Calculated properties

monoclinic CrAsS<sub>4</sub> (P2/c) was studied in GGA-PBE, where its largest local moment equals 2.16 μB, its saturation magnetization equals 0.00 T and its energy by which FM order is favored over the best competing order equals -64 meV per magnetic atom.

Within r²SCAN, β-NiO(OH) is found to have a largest local moment of 1.61 μB, a saturation magnetization of 0.00 T and an energy by which FM order is favored over the best competing order of -6 meV per magnetic atom.

In the lab, MnF2 (rutile, P42/mnm) shows an ordered moment of 5 μB (for Mn). Within r²SCAN+U, fluorite-type MnF<sub>2</sub> is found to have a largest local moment of 4.40 μB, a saturation magnetization of 0.00 T and an energy by which FM order is favored over the best competing order of -7 meV per magnetic atom.

Within GGA-PBE, tetragonal Np<sub>3</sub>Ru<sub>2</sub>Bi (P4/mmm) is found to have a largest local moment of 4.34 μB, a saturation magnetization of 0.98 T, an absolute spin polarisation at the Fermi level of 78 % and an energy by which FM order is favored over the best competing order of 5 meV per magnetic atom.

In experiments on LiFeO2 (tetragonal, I41/amd), the ordered moment is 4.5 μB (for Fe, 77 K). LiFeO2 (Fd-3m) was studied in HSE, where its largest local moment equals 4.04 μB, its saturation magnetization equals 1.61 T and its energy by which FM order is favored over the best competing order equals 22 meV per magnetic atom.

Within GGA-PBE, triclinic GdY<sub>3</sub>O<sub>6</sub> (P-1) is found to have a largest local moment of 6.78 μB, a saturation magnetization of 0.00 T and an energy by which FM order is favored over the best competing order of -4 meV per magnetic atom.

monoclinic CrVAsO<sub>6</sub> (C2) was studied in r²SCAN, where its largest local moment equals 2.43 μB, its saturation magnetization equals 0.00 T and its energy by which FM order is favored over the best competing order equals -12 meV per magnetic atom.

GdZnI5 (C2/m) was studied in r²SCAN+rVV10, where its largest local moment equals 7.01 μB, its saturation magnetization equals 0.00 T and its energy by which FM order is favored over the best competing order equals -1 meV per magnetic atom.

Within r²SCAN+rVV10, monoclinic Cs<sub>3</sub>FeS<sub>5</sub> (C2/m) is found to have a largest local moment of 3.18 μB, a saturation magnetization of 0.00 T and an energy by which FM order is favored over the best competing order of -578 meV per magnetic atom.

triclinic MgFe<sub>4</sub>MoO<sub>8</sub> (P-1) was studied in r²SCAN+U, where its largest local moment equals 3.74 μB, its saturation magnetization equals 0.00 T and its energy by which FM order is favored over the best competing order equals -158.5 meV per magnetic atom.

Within r²SCAN, rhombohedral BaLaZnOsO<sub>6</sub> (R3) is found to have a largest local moment of 1.32 μB, a saturation magnetization of 0.00 T and an energy by which FM order is favored over the best competing order of -27 meV per magnetic atom.

Within GGA-PBE, cubic PuS (Fm-3m) is found to have a largest local moment of 4.98 μB, a saturation magnetization of 1.49 T, an absolute spin polarisation at the Fermi level of 84 % and an energy by which FM order is favored over the best competing order of 16.9 meV per magnetic atom.

Experimentally, CuCr2Se4 (Fd-3m) has an ordered moment of 2.64 μB (for Cr, by polarised neutron diffraction, on a single crystal) and a saturation moment per atom of 0.7186 μB (4.2 K, magnetometry). CuCr2Se4 (Fd-3m) was studied in r²SCAN+rVV10, where its largest local moment equals 2.84 μB, its saturation magnetization equals 0.44 T, its absolute spin polarisation at the Fermi level equals 54 % and its energy by which FM order is favored over the best competing order equals 46 meV per magnetic atom.

cubic Rb<sub>2</sub>KVF<sub>6</sub> (Fm-3m) was studied in r²SCAN+U (remark: the magnetic order is undecided), where its largest local moment equals 1.54 μB, its saturation magnetization equals 0.13 T and its energy by which FM order is favored over the best competing order equals 0.0 meV per magnetic atom.

trigonal LaGdO<sub>3</sub> (P3m1) was studied in r²SCAN, where its largest local moment equals 6.85 μB, its saturation magnetization equals 0.00 T and its energy by which FM order is favored over the best competing order equals -1 meV per magnetic atom.

cubic MgCo<sub>2</sub> (Fd-3m) was studied in GGA-PBE, where its largest local moment equals 1.58 μB, its saturation magnetization equals 0.84 T, its absolute spin polarisation at the Fermi level equals 64 % and its energy by which FM order is favored over the best competing order equals 69 meV per magnetic atom.

Within r²SCAN+rVV10, rhombohedral K<sub>2</sub>Cr(BO<sub>3</sub>)<sub>2</sub> (R-3m) (remark: the magnetic order is undecided) is found to have a largest local moment of 1.87 μB, a saturation magnetization of 0.19 T, an absolute spin polarisation at the Fermi level of 100 % and an energy by which FM order is favored over the best competing order of -0.1 meV per magnetic atom.

Within r²SCAN+U, hexagonal Li<sub>2</sub>Fe<sub>3</sub>SbO<sub>8</sub> (P6<sub>3</sub>mc) is found to have a largest local moment of 3.95 μB, a saturation magnetization of 0.00 T and an energy by which FM order is favored over the best competing order of -22 meV per magnetic atom.

Within r²SCAN, Na3Li4Cu2Cl11 (P-1) (remark: the magnetic order is undecided) is found to have a largest local moment of 0.58 μB, a saturation magnetization of 0.05 T and an energy by which FM order is favored over the best competing order of 0.0 meV per magnetic atom.

tetragonal GeReO<sub>4</sub> (I4<sub>1</sub>md) was studied in r²SCAN, where its largest local moment equals 1.31 μB, its saturation magnetization equals 0.00 T and its energy by which FM order is favored over the best competing order equals -212 meV per magnetic atom.

When FeCl2·2H2O (C2/m) is measured, the saturation moment per atom is 0.4722 μB (in a saturating field, 4 K, static-field magnetization). Within r²SCAN+U+rVV10, monoclinic FeCl<sub>2</sub>·2H<sub>2</sub>O (C2/m) is found to have a largest local moment of 3.44 μB, a saturation magnetization of 0.00 T and an energy by which FM order is favored over the best competing order of -2 meV per magnetic atom.

When EuB6 (Pm-3m) is measured, the saturation magnetisation is 1.1 T (low temperature). Within GGA-PBE, cubic EuB<sub>6</sub> (Pm-3m) is found to have a largest local moment of 6.66 μB, a saturation magnetization of 0.00 T, an absolute spin polarisation at the Fermi level of 0.0 % and an energy by which FM order is favored over the best competing order of -1 meV per magnetic atom.

Experiment gives Sr2CoO3F (alloy, I4/mmm) an ordered moment of 3.18 μB (for Co, 3 K, neutron powder diffraction). orthorhombic Sr<sub>2</sub>CoO<sub>3</sub>F (Aea2) was studied in r²SCAN, where its largest local moment equals 2.65 μB, its saturation magnetization equals 0.00 T and its energy by which FM order is favored over the best competing order equals -129 meV per magnetic atom.

Within r²SCAN, tetragonal Co<sub>5</sub>H (I4/m) is found to have a largest local moment of 1.83 μB, a saturation magnetization of 1.86 T, an absolute spin polarisation at the Fermi level of 66 % and an energy by which FM order is favored over the best competing order of 189 meV per magnetic atom.